Computed values

PBEsol predicts that TiTaNb2 (Fm-3m) has a lowest optical phonon at the zone centre (negative if imaginary) of 132.1 cm⁻¹.

r2SCAN linear response, Monte Carlo gives Os2PbO6 (P-31m) (transition: Néel) a Néel temperature by linear response of 412 K.

PBE+D4 predicts that NaInO2 (sodium indate) (R-3m) (ε = -2.25% along [0001], all other strain components zero) has a mean electron effective mass of 0.27 m_e.

PBEsol predicts that rhombohedral lanthanum oxyfluoride has a hole mass (harmonic mean over directions) of 2.158 m_e.

a study of an altermagnet's splitting in HSE06 (with r2SCAN+rVV10's k-mesh correction) gives MnGeP2 (I-42d) (remark: from a coarse k-mesh) a mean altermagnetic splitting in HSE06 of 0.049 eV.

HSE06 predicts that rock-salt SrSe (Fm-3m) has a calculated smallest direct gap of 3.678 eV. Experimentally, SrSe (Fm-3m) has a smallest direct gap of 4.47 eV (NaCl structure, 2 K, at X).

r2SCAN, from the optical spectrum gives InHgMg (I4mm) a plasma energy of the free electrons of 7.50 eV.

PBE gives monoclinic scheelite bismuth orthovanadate a net magnetic moment of 0.00 μB/atom.

HSE06@PBE gives defect chalcopyrite HgAl2Se4 (I-4) a calculated band gap of 2.39 eV.

PBEsol predicts that MoCoSi4 (P4/mmm) has a lowest optical phonon at the zone centre (negative if imaginary) of 160.5 cm⁻¹, a resistivity from phonons at 300 K (in the basal plane) of 33.55 μΩ cm, a resistivity from phonons at 300 K (along c) of 41.95 μΩ cm, an electron-phonon coupling constant λ of 0.384 and an electrons' mean free path at 300 K of 5.895 nm.

r2SCAN gives Ba3CdNb2O9 (barium cadmium niobate) (P-3m1) a static dielectric constant of 77.0.

HSE06 gives SnHfBa2O6 (I4/mmm) a calculated least direct gap of 5.53 eV.

r2SCAN+rVV10 predicts that Ta2CTe2 (P-3m1) has a net magnetic moment of 0.00 μB/atom.

PBEsol gives ordered Si0.5Ge0.5 (R-3m) an elastic Debye temperature of 449.4 K.

PBE predicts that LuPtIn (P-62m) has a density of 12.62 g/cm³, an energy above competing phases of -72 meV/atom, a cohesive energy of 4.96 eV/atom and a states at Fermi level of 0.72 per eV per atom.

PBE+D4 gives hexagonal lithium peroxide (biaxial ε∥ = +1.5%, (11-20) plane) a calculated smallest direct gap of 2.181 eV. When unstrained LiO (P63/mmc) is measured, the optical gap is 3.0 eV (powder, 295 K, UV/Vis diffuse reflectance).

HSE06 gives K2ZnSnSe4 (I-42m) a calculated band gap of 2.76 eV.

r2SCAN predicts that CuNi2Si (Fm-3m) has a density of 8.071 g/cm³, a mean distance to the nearest neighbour of 2.408 Å, a lattice constant a of 5.561 Å and a mean distance from the Cu site to its 8 nearest neighbours of 2.408 Å.

r2SCAN gives Al4WTa (P4/mmm) a lowest optical phonon at the zone centre (negative if imaginary) of 109.1 cm⁻¹.

r2SCAN predicts that Cu2IO6 (P21212) has a largest atomic moment of 0.92 μB, a magnetisation of 0.12 T, a size of the spin polarisation at Fermi level of 75 % and a lead of parallel spins over the best other order of -25 meV per magnetic atom.

r2SCAN predicts that LiFeAlSi (F-43m) has a net magnetic moment of 0.00 μB/atom.

r2SCAN predicts that GaZnIr (Fdd2) has a density of 13.01 g/cm³, a cohesive energy of 4.21 eV/atom and a states at Fermi level of 0.09 per eV per atom.

HSE06 gives CrMn3RbO8 (R-3m) a calculated band gap of 2.99 eV.

r2SCAN+rVV10 predicts that YPoCl (Pmmn) has a net magnetic moment of 0.00 μB/atom.